TPSS gives L12 TiNi3 in #221 a V/N of 11.4 Å^3/atom. In experiments on TiNi3 (P63/mmc), the volume is 11.67 Å³/atom (diffraction).
DFT (r2SCAN) gives CuAuSn8 in #21 (-0.8% equibiaxial strain in (010)) a V/N of 24.5 Å^3/atom.
WC predicts that Na2InGaS4 in #82 has a V/N of 24.6 Å^3/atom.
DFT (r2SCAN) gives Zr2Co3Si4 in #64 a V/N of 13.3 Å^3/atom.